wadeite-type Rb₂TiSi₃O₉; r²SCAN; net magnetic moment 0.00 μB per atom
Tm₂GeTe₄ (space group #13); r2SCAN+rVV10; volume 31.2 Å³ per atom
K2NaHTe (space group P4/mmm); r2SCAN+rVV10; hole mass (in the ab plane) 5.2 m_e; hole mass (along c) 0.38 m_e
AlAsO₄ (space group #82), (112) facet, half a layer of O termination above 2 O and AlAs, from the bulk band edges; HSE; surface electron affinity 4.30 eV
AsTeSe (space group #12); r2SCAN + spin-orbit coupling (remark: The undoped crystal's own electrons and holes change the coefficient by 10 μV/K or more up to 10¹⁹ per cm³ at 600 K and up to 10¹⁹ at 900 K, and the second set's often at heavier doping and lower temperature too. Those values hang on the gap, and on giving electrons and holes the same relaxation time. r2SCAN usually makes a gap too narrow. HSE06 gives these bands a gap of 0.43 eV); undoped Seebeck coefficient (300 K) 122 μV/K; undoped Seebeck coefficient (600 K) 91 μV/K; undoped Seebeck coefficient (900 K) 77 μV/K
ordered Ga₀.₇₅Al₀.₂₅P₀.₂₅As₀.₇₅ (space group #160), at 4 GPa; GGA-PBEsol; lowest optical phonon at the zone centre (negative if imaginary) 47.68 cm⁻¹
Ca₁₁Fe₂N₁₀ (space group #8); r²SCAN; elastic constant (C11) 123 GPa; elastic constant (C12) 22.9 GPa; elastic constant (C13) 31.4 GPa; elastic constant (C22) 106 GPa; elastic constant (C23) 37.3 GPa; elastic constant (C33) 127 GPa
Rb₂KPdCl₄F₂ (space group #12); vdW-DF3-opt1; volume 24.4 Å³ per atom
Ba₂BSe₄ (space group #11); r2SCAN+rVV10; electrons per atom (filled shells, Ba 5p) 6.0; band centre from the Fermi level (filled shells, Ba 5p) -12.50 eV; electrons per atom (filled shells, B 2p) 2.3; electrons per atom (filled shells, Se 4p) 4.8; band centre from the Fermi level (filled shells, Se 4p) -2.09 eV
BiGaTeCl₄ (space group #82); r2SCAN+rVV10; calculated least direct gap with spin-orbit coupling 1.10 eV
Cu2Cr3TiS8 (space group R-3m); r²SCAN; density 4.04 g/cm³; energy above competing phases 2 meV/atom; cohesive energy 4.35 eV/atom; states at Fermi level 0.36 per eV per atom
ScAuGe (space group #216), at 300 K; r²SCAN; frequency below which heat is carried in 100 nm grains (50%) 52 cm-1; frequency below which heat is carried in 100 nm grains (90%) 95 cm-1
Mn₂CoSn (space group #216), +1% biaxial strain in the (111) plane; optB88-vdW (remark: doubtful: the run may have ended in a false, metastable or unconverged electronic or spin state); net magnetic moment 1.90 μB per atom [expt.: unstrained Mn2CoSn (F-43m): saturation moment per atom = 0.745 μB (polycrystal, 5 K, SQUID)]
WOCl₄ (space group #79), at 300 K; r2SCAN+rVV10; lattice thermal conductivity (a) 0.77 W/(m K); lattice thermal conductivity (b) 0.77 W/(m K); lattice thermal conductivity (c) 4.5 W/(m K)
ZnMnF4 (space group Pnc2); r2SCAN+U and HSE06 (remark: signs depend on the cell's orientation); piezoelectric stress coefficient (e15) -0.32 C/m²; piezoelectric stress coefficient (e24) -0.11 C/m²; piezoelectric stress coefficient (e31) -0.06 C/m²; piezoelectric stress coefficient (e32) -0.01 C/m²; piezoelectric stress coefficient (e33) -0.27 C/m²
Gd(SeO₄)Cl (space group #12); r²SCAN; site moments (Gd) 6.88 μB
Fm-3m Pt(110) on P-3m1 La2O3(01-11); r2SCAN+rVV10 (remark: this method failed a lab check: work of separation); work of separation 1.59 J/m²
LuSe₂ (space group #71); vdW-DF-cx; formation energy -1.50 eV per atom
ZnNiPtO4 (space group Imma); r2SCAN+U; mean phonon frequency (Zn) 179 cm-1; mean phonon frequency (Ni) 240 cm-1; mean phonon frequency (Pt) 206 cm-1; mean phonon frequency (O) 492 cm-1
BaNi(SO4)2 (space group C2/m); r2SCAN+U; field gradient Vzz (Ba) -15.2 ×10²¹ V/m²; field gradient's asymmetry (Ba) 0.40; quadrupole coupling size (Ba) 86.7 MHz; highest NQR line (Ba) 44.5 MHz; field gradient Vzz (Ni) -1.44 ×10²¹ V/m²; field gradient's asymmetry (Ni) 0.22
Ba12Pt2Bi5 (space group C2/m); r2SCAN+rVV10; calculated band gap with spin-orbit coupling 0.00 eV
cuprostibite (Cu₂Sb), Cu and Sb on each other's sites, charge: 0; r²SCAN; energy to exchange two nearby atoms 1.41 eV
Sc₂Au₆Zn (space group #136); r²SCAN; unscreened plasma energy of free electrons 4.02 eV; least unscreened plasma energy over polarisations 3.74 eV; lowest plasmon 11.27 eV; plasmonic quality −ε1/ε2 at 633 nm 0.72; sunlight absorbed by an opaque piece 36 %; daylight through a 10 nm film 34 %
SrPd3As2 (space group C2/m); r²SCAN; colour CIELAB (L*) 72; colour CIELAB (a*) 2; colour CIELAB (b*) 5; colour CIELAB (C*) 5
Cs₂LiAmCl₆ (space group #225); r2SCAN+rVV10; field gradient Vzz (Cs) -0.28 ×10²¹ V/m²; field gradient's asymmetry (Cs) 0.00; quadrupole coupling size (Cs) 0.023 MHz; highest NQR line (Cs) 0.005 MHz; field gradient Vzz (Li) 0.00 ×10²¹ V/m²; field gradient Vzz (Cl) 3.86 ×10²¹ V/m²
OsSb₂(101) with a Mn₂Au(001) overlayer; r2SCAN+rVV10 (remark: this method failed a lab check: work of separation); work of separation 2.86 J/m²
Nb₂O₅(100) on an AlF₃(0001) substrate; r2SCAN+rVV10 with HSE06 band edges; valence offset (film less substrate) 3.82 eV; conduction offset (film less substrate) -2.82 eV
Ca₅Pd₄Au (space group #123); r²SCAN; electrons per atom (filled shells, Pd 4d) 9.7; band centre from the Fermi level (filled shells, Pd 4d) -2.69 eV; electrons per atom (filled shells, Au 5d) 9.9; band centre from the Fermi level (filled shells, Au 5d) -4.76 eV
MnVO4 (space group Cmcm); r2SCAN+U; free energy of adsorbed OH 1.42 eV
AgPtF₆ (space group #2); r²SCAN; elastic constant (C11) 52.4 GPa; elastic constant (C12) 20.2 GPa; elastic constant (C13) 30.8 GPa; elastic constant (C22) 46.5 GPa; elastic constant (C23) 29.8 GPa; elastic constant (C33) 60.7 GPa
TaTiIr₂Rh₂Zn₂ (space group #115), 1 + 1 superlattice; PET-OMat-S (machine-learned potential); volume 14.7 Å³ per atom
amorphous Y₂O₃–HfO₂–Sc₂O₃ (35.6 mol% Y₂O₃, 48.5 mol% HfO₂, 15.9 mol% Sc₂O₃); r2SCAN+rVV10 (remark: a learned potential made the glass); density 6.442 g/cm³; Young's modulus 139.277 GPa; mean coordination of the cations 6.306; mean bond length 2.200 Å; formation energy -3.815 eV/atom